Computed values

Task: estimate the DFT (r2SCAN) result for hafnium aluminum carbide (Hf<sub>4</sub>Al<sub>3</sub>C<sub>6</sub>) [P6<sub>3</sub>/mmc].
Answer: states at Fermi level with spin-orbit coupling 0.06 per eV per atom and cohesive energy with spin-orbit coupling 6.97 eV/atom

Task: estimate the DFT (r2SCAN) result for the (Mg_Zn + Zn_Mg) defect complex in magnesium zinc selenide (MgZn<sub>3</sub>Se<sub>4</sub>) [I-42m] (charge: 0).
Answer: energy to exchange two nearby atoms -0.02 eV

Q: What does DFT (r2SCAN) give for Na5SnP3 [P21/c] (at 300 K)?
A: The lattice thermal conductivity is 0.79 W/(m K), the isotopically pure lattice thermal conductivity is 0.79 W/(m K), the lattice thermal conductivity in 100 nm grains is 0.73 W/(m K), the lattice thermal diffusivity is 0.46 mm²/s, the isochoric heat capacity is 1.72 MJ/(m³ K) and the heat capacity weighted anharmonic linewidth percent of frequency is 4.3.

Task: estimate the hybrid DFT (HSE06) result for FeIrO4 [I41md].
Answer: calculated band gap 1.0 eV

Q: What does DFT (r2SCAN) give for bismuth vanadium oxide (Bi<sub>4</sub>V<sub>2</sub>O<sub>11</sub>) [Cm] (remark: signs depend on the cell's orientation)?
A: The electrons' part of the Pockels coefficient (r33) is -1.17 pm/V, the electrons' part of the Pockels coefficient (r11) is 0.51 pm/V, the electrons' part of the Pockels coefficient (r62) is 0.78 pm/V, the electrons' part of the Pockels coefficient (r23) is -0.75 pm/V, the electrons' part of the Pockels coefficient (r51) is 0.44 pm/V and the electrons' part of the Pockels coefficient (r42) is -0.78 pm/V.

Q: What does DFT (r2SCAN) give for the Hf-Ti-Ga compound HfTi<sub>2</sub>Ga<sub>4</sub> [I4/mmm]?
A: The electrons per atom (filled shells, Hf 5d) is 3.0, the band centre from the Fermi level (filled shells, Hf 5d) is -1.95 eV, the electrons per atom (filled shells, Ti 3d) is 3.0, the band centre from the Fermi level (filled shells, Ti 3d) is -1.49 eV, the electrons per atom (filled shells, Ga 4s) is 1.0 and the band centre from the Fermi level (filled shells, Ga 4s) is -6.97 eV.

Q: What does r2SCAN+rVV10 give for Ba2AuS [Pmmn]?
A: The field gradient Vzz (S) is 0.36 ×10²¹ V/m², the field gradient's asymmetry (S) is 0.75, the quadrupole coupling size (S) is 0.606 MHz and the highest NQR line (S) is 0.330 MHz.

Task: estimate the LDA (VWN) result for Ag at a substitutional site in hcp ruthenium metal (dopant: Ag, 6.25%).
Answer: density of states within about 0.4 eV of the Fermi level 0.933 states/eV per atom

Task: estimate the DFT (r2SCAN) result for Sr<sub>3</sub>AlO<sub>4</sub>F [I4/mcm] (evaluated at temperature T = 300 K).
Answer: frequency below which heat is carried in 100 nm grains (50%) 124 cm-1 and frequency below which heat is carried in 100 nm grains (90%) 406 cm-1

Q: What does hybrid DFT (HSE06) give for orthorhombic perovskite strontium hafnate [Pnma]?
A: The calculated band gap is 5.9 eV.
Experiment gives SrHfO3 (Pnma) a band gap of 6.1 eV (film, spectroscopic ellipsometry).

Q: What does r2SCAN+U give for strontium molybdenum oxide (Sr<sub>3</sub>Mo<sub>2</sub>O<sub>7</sub>) [Immm]?
A: The bulk modulus is 155 GPa.

Task: estimate the r2SCAN+U result for lanthanum copper oxide (LaCu<sub>7</sub>O<sub>12</sub>) [Im-3].
Answer: gain of a spin spiral over the lowest collinear order 0.0 meV per magnetic atom, share of a twist's cost that competing couplings take away 15 %, angle from collinear of the spiral's nearest spins that turn 0.00 ° and twist of the spin spiral 0 ° per nm

Q: What does DFT (r2SCAN) give for RuGa2 [Fddd] (at 300 K)?
A: The lattice thermal conductivity is 7.6 W/(m K), the isotopically pure lattice thermal conductivity is 7.8 W/(m K), the lattice thermal conductivity in 100 nm grains is 5.3 W/(m K), the lattice thermal diffusivity is 2.7 mm²/s, the isochoric heat capacity is 2.77 MJ/(m³ K) and the heat capacity weighted anharmonic linewidth percent of frequency is 1.1.
In experiments on it, the thermal conductivity is 7 W/(m K) (polycrystal, 95% dense, 295 K, laser flash).

Task: estimate the DFT (r2SCAN) result for the Au-Ga-Bi compound Au<sub>2</sub>GaBi [R-3m].
Answer: states at the Fermi level per eV per atom of its element (Au 5d) 0.092, states at the Fermi level per eV per atom of its element (Ga 4s) 0.10, states at the Fermi level per eV per atom of its element (Ga 4p) 0.43, states at the Fermi level per eV per atom of its element (Bi 6s) 0.029 and states at the Fermi level per eV per atom of its element (Bi 6p) 0.61

Task: estimate the DFT (r2SCAN) result for palladium thallium selenide (Pd<sub>5</sub>TlSe) [P4/mmm].
Answer: shear modulus 35.2 GPa, Young's modulus 97.5 GPa, Poisson ratio 0.38, density 11.5 g/cm³, hydrostatic bulk modulus 140 GPa and universal anisotropy index 0.63

Q: What does DFT (r2SCAN) give for the V-W-Mo compound VWMo<sub>4</sub> [Cmmm]?
A: The states at Fermi level with spin-orbit coupling is 0.46 per eV per atom.

Task: estimate the r2SCAN with HSE06 band edges result for a F atom occupying an O lattice site in YMo<sub>2</sub>SbO<sub>9</sub> [C2/c] (8f site at (0.08, 0.01, 0.9)).
Answer: unpaired electrons (charge +1) 0.00, unpaired electrons (charge 0) 1 and unpaired electrons (charge -1) 0.00

Q: What does DFT (r2SCAN) give for the (001) surface of Sc6TeSe3 [P21/m]?
A: The surface energy is 0.8 J/m2.

Task: estimate the DFT (r2SCAN) result for the Y-Al compound Y<sub>2</sub>Al<sub>3</sub> [Fdd2].
Answer: bulk modulus 74 GPa

Task: estimate the DFT (r2SCAN) result for the Pt-Zn-Ga compound Pt<sub>2</sub>Zn<sub>2</sub>Ga [P-3m1].
Answer: states at the Fermi level per eV per atom of its element (Pt 5d) 0.27, states at the Fermi level per eV per atom of its element (Zn 3d) 0.013, states at the Fermi level per eV per atom of its element (Ga 4s) 0.11 and states at the Fermi level per eV per atom of its element (Ga 4p) 0.50

Q: What does DFT (r2SCAN) give for strontium osmium oxide (SrOs<sub>2</sub>O<sub>6</sub>) [P-31m]?
A: The volume is 14 Å³/atom.

Task: estimate the DFT (r2SCAN) result for the Ni-Cu-Al compound Ni<sub>2</sub>CuAl [I4/mmm] (+0.5% (001) biaxial strain).
Answer: lowest optical phonon at the zone centre (negative if imaginary) 197.9 cm⁻¹

Task: estimate the r2SCAN+SOC result for electrons in Cs2Te [Pnma].
Answer: Seebeck coefficient at 600 K (doping 1e+18 per cm³) -439 μV/K, Seebeck coefficient at 600 K (doping 1e+19 per cm³) -246 μV/K and Seebeck coefficient at 600 K (doping 1e+20 per cm³) -100 μV/K

Task: estimate the r2SCAN+rVV10 result for a tetragonal Zr<sub>3</sub>GeO<sub>8</sub> (001)/bcc tantalum (100) junction (remark: this method missed its lab check).
Answer: static permittivity of the film along the normal 15.7

Task: estimate the DFT (r2SCAN) result for the Cu-Zn-Al compound CuZnAl [Imm2].
Answer: nearest neighbours (Zn–Al) 2.55 Å and nearest neighbours (Cu–Zn) 2.61 Å

Q: What does HISS give for the Sr-Y-La-Ir compound Sr<sub>2</sub>YLaIr [P4/mmm]?
A: The calculated band gap is 0.0 eV.

Q: What does DFT (r2SCAN) give for SrBiO<sub>2</sub>I [Cmcm]?
A: The mean Bader basin volume (Sr) is 18.6 Å³, the mean Bader basin volume (Bi) is 21.7 Å³, the mean Bader basin volume (O) is 15.2 Å³ and the mean Bader basin volume (I) is 46.1 Å³.

Q: What does MACE-MPA-0+D3(BJ) (machine-learned potential) give for As2S3 [P-1] (-1% biaxial strain in the (001) plane)?
A: The energy relative to the unstrained cell is 0.850 meV/atom and the mean in-plane stress, positive in tension is -0.581 GPa.

Q: What does DFT (r2SCAN) give for ordered inverse spinel magnesium gallate [P4<sub>1</sub>22]?
A: The rms displacement along one axis at 0 K (Mg) is 0.047 Å, the rms displacement along one axis at 0 K (Ga) is 0.035 Å and the rms displacement along one axis at 0 K (O) is 0.050 Å.

Task: estimate the DFT (r2SCAN) result for barium cobalt ruthenium oxide (BaCoRuO<sub>5</sub>) [P-1].
Answer: Curie temperature 477 K, mean field temperature 917 K, Curie Weiss temperature -940 K and magnon bandwidth 230 meV

Task: estimate the DFT (PBEsol) result for La3LuS4F4 [Imm2].
Answer: mean electronic relative permittivity 5.930 and long-wavelength refractive index (mean over directions) 2.435

Q: What does r2SCAN+U+rVV10 give for cesium sodium cobalt chloride (CsNaCoCl<sub>4</sub>) [P2<sub>1</sub>/m]?
A: The calculated least direct gap is 3.67 eV.